DFT results

With HSE06, we obtain for the (Be<sub>C</sub> + C<sub>i</sub>) complex in cubic diamond (carbon) (remark: Be_C–C_i(+2) has rearranged away from the named sites; shallow levels aren't counted) a highest stable charge state q<sub>max</sub> of 2 e.

Calculations on BaSrCa2Sb2O in I4mm with r2SCAN+rVV10 and r2SCAN yield a Frohlich constant for electrons of 0.828, a polaronic binding energy of a conduction electron of 22 meV, an electron-polaron mass m<sub>pol</sub> of 0.24 mₑ, a dimensionless Fröhlich hole–phonon coupling constant of 1.08 and a stabilisation energy of the hole polaron of 29 meV.

Calculations on Hg<sub>2</sub>PI<sub>2</sub> in P-1 with HSE06+D3(BJ) (remark: without LO-TO splitting) yield a maximum zone-center phonon frequency (no LO-TO splitting) of 450 cm-1.

With HSE06, we obtain for Ni2GeO4 in Fd-3m a calculated E<sub>g</sub> of 3.9 eV.

With r2SCAN, we obtain for Zr4GaCdC2 in P-6m2 a ΔE<sub>f</sub> of -0.8 eV/atom.

With r2SCAN, we obtain for CuAsO3 in R-3 a Bader volume averaged over Cu sites of 11.8 Å³, a Bader volume averaged over As sites of 6.4 Å³ and a Bader volume averaged over O sites of 11.5 Å³.

Calculations on PtAl intermetallic in Pm-3m (using the PtCu cell parameters) with PBEsol (remark: without LO-TO splitting) yield a maximum zone-center phonon frequency (no LO-TO splitting) of 282 cm-1.

With r2SCAN, we obtain for the 119Sn Mössbauer spectrum of Ag9Au2Sn in P4/mmm a Sn isomer shift relative to CaSnO<sub>3</sub> or SnO<sub>2</sub> of 2.14 mm/s.

Calculations on potassium thallium scandium chloride (KTl<sub>2</sub>ScCl<sub>6</sub>) in R-3 with r2SCAN+rVV10 yield a NN Sc–Cl separation of 2.48 angstrom, a NN K–Cl separation of 3.02 angstrom and a NN Tl–Cl separation of 3.20 angstrom.

Calculations on the (10-11) facet of sodium manganese chloride (Na<sub>2</sub>Mn<sub>3</sub>Cl<sub>8</sub>) in R-3m (Na termination above 2 Cl, from the bulk band edges) with HSE06 yield a valence band maximum below the vacuum level of 7.1 eV.

With r2SCAN+U, we obtain for calcium molybdenum oxide (CaMoO<sub>3</sub>) in C2/c a paramagnetic Curie–Weiss temperature of -127 K.

Calculations on C<sub>11</sub>H<sub>11</sub>ClN<sub>2</sub>O<sub>3</sub> in P-1 with r2SCAN+rVV10 yield an elastic constant C<sub>44</sub> of 7.1 GPa, an elastic constant C<sub>55</sub> of 8.3 GPa, an elastic constant C<sub>66</sub> of 3.2 GPa, an elastic constant C<sub>14</sub> of 1.3 GPa, an elastic constant C<sub>15</sub> of 0.8 GPa and an elastic constant C<sub>16</sub> of -1.2 GPa.

Calculations on Mn<sub>7</sub>FeNO<sub>17</sub> in P1 with r2SCAN+U yield a total magnetic moment per atom of 0.0 Bohr magnetons per atom.

With r2SCAN+rVV10 with HSE06 band edges, we obtain for SnO<sub>2</sub>(110) [P4<sub>2</sub>/mnm] with a ScRh<sub>3</sub>(110) [Pm-3m] overlayer (remark: this method failed a lab check: a barrier's change between two metals on one substrate) an n-type Schottky barrier of -0.32 eV and a p-type Schottky barrier of 3.17 eV.

With r2SCAN, we obtain for the (001) facet of niobium ruthenium boride (Nb<sub>2</sub>RuB<sub>2</sub>) in P4/mnc (4 Nb termination above Ru) a work function Φ of 4.5 eV.

Calculations on Ge<sub>3</sub>Si<sub>11</sub> in R3m ([1-100] axis strained uniaxially by +0.8%) with PBEsol yield an atomic volume of 21 A^3/atom.

With HSE06, we obtain for the O 1s core level of tetragonal BaTiO3 in P4mm a binding energy relative to the valence band maximum of 526.39 eV.

Calculations on barium strontium nickel oxide (BaSr<sub>2</sub>NiO<sub>4</sub>) in C2/c (under an applied pressure of 2.5 GPa) with HSE06 (remark: without LO-TO splitting) yield a maximum zone-center phonon frequency (no LO-TO splitting) of 640 cm-1.

With LDA, we obtain for TiWRu<sub>3</sub>Co<sub>3</sub> intermetallic in P-4m2 a density of electronic states g(E) within roughly 0.4 eV on either side of the Fermi level of 1.133 states/eV per atom.

Calculations on magnesium cadmium telluride (MgCd<sub>4</sub>Te<sub>5</sub>) in R3m with HSE06 + SOC yield a thermopower of the undoped material at 900 K assuming DOS-proportional scattering of -840 μV/K.

Calculations on the V<sub>In</sub> defect in copper indium gallium selenide (Cu<sub>3</sub>In<sub>2</sub>GaSe<sub>6</sub>) in C2 (Wyckoff site 2a, (x, y, z) = (0, 0.5, 0), atomic chemical potentials minimizing the defect formation energy) with r2SCAN with HSE06 band edges (remark: further charges may be stable) yield an E<sub>f</sub>(q = +1, E<sub>F</sub> = E<sub>VBM</sub>) of 2.46 eV, an E<sub>f</sub>(q = -1, E<sub>F</sub> = E<sub>VBM</sub>) of 2.59 eV, an E<sub>f</sub>(q = -2, E<sub>F</sub> = E<sub>VBM</sub>) of 2.89 eV and an E<sub>f</sub>(q = -3, E<sub>F</sub> = E<sub>VBM</sub>) of 3.48 eV.

Calculations on potassium magnesium aluminum chloride (KMgAlCl<sub>6</sub>) in P-31c with r2SCAN+rVV10 yield a calculated E<sub>g</sub> of 5.9 eV.

Calculations on Si on Al's site in La4Al2O9 in P21/c (site 4e at 0.15 0.19 0.62) with r2SCAN with HSE06 band edges (remark: further charges may be stable) yield an unpaired electron number in the q = +1 state of 0.00 and an unpaired electron number in the q = 0 state of 1.

With r2SCAN+U and HSE06, we obtain for calcium vanadium oxide (CaV<sub>4</sub>O<sub>10</sub>) in Pmm2 a longitudinal e<sub>max</sub> of 0.12 C/m², a longitudinal d<sub>max</sub> of 3.0 pC/N, a highest piezoelectric d constant for shear deformation of 7.7 pC/N, a magnitude of the hydrostatic piezoelectric coefficient d<sub>h</sub> of 2.5 pC/N, a largest longitudinal piezoelectric voltage constant of 54.4 mV m/N and a maximum k_t² of 0.6 %.

Calculations on Sr4PtZr3O12 in P-1 with r2SCAN yield an average Sr Bader charge of 1.62 e, an average Pt Bader charge of 1.63 e, an average Zr Bader charge of 2.63 e and an average O Bader charge of -1.34 e.

With HSE06, we obtain for SrMgSn intermetallic in P6<sub>3</sub>/mmc a calculated E<sub>g</sub> of 0.0 eV.

With r2SCAN, we obtain for the manganese iron gold nitride MnFe2AuN in P4/mmm, no. 123 a real part ε<sub>1</sub> of the complex permittivity for 633 nm light of 4.1 and an imaginary relative permittivity (2nk) at 633 nm of 19.

When Fe2TiO4 (spinel, Fd-3m) is measured, the bulk modulus is 121 GPa. Calculations on Fe2TiO4 in C2/c with r2SCAN+U yield a bulk modulus K of 160 GPa.

With r2SCAN with HSE06 band edges, we obtain for the Al<sub>Mg</sub> defect in Li<sub>2</sub>Mg<sub>2</sub>(SO<sub>4</sub>)<sub>3</sub> in Pbcn (defect formation energy minimized over growth conditions) a formation energy (E<sub>F</sub> = E<sub>g</sub>/2) of 1.68 eV.

In the lab, AgZn (Pm-3m) shows a volume of 15.72 Å³/atom (diffraction). Calculations on AgZn intermetallic in Cmcm with r2SCAN yield an atomic volume of 16 A^3/atom.

Calculations on iron(III) phosphate in P6<sub>3</sub>mc with r2SCAN+U yield a total magnetic moment per atom of 0.0 Bohr magnetons per atom.

Calculations on La<sub>3</sub>Pt<sub>2</sub> intermetallic in R-3 with r2SCAN yield a plasma energy ħω_p of 2.10 eV, a Fermi velocity v<sub>F</sub> (rms) of 2.32 ×10⁵ m/s, an interconnect figure of merit ρλ of 27.9 ×10⁻¹⁶ Ω m², a minimum plasma frequency of 2.09 eV, a maximum plasma energy ħω_p of 2.13 eV and an electrical resistivity times electron mean free path (ρ·λ) for transport along the best axis of 26.8 ×10⁻¹⁶ Ω m².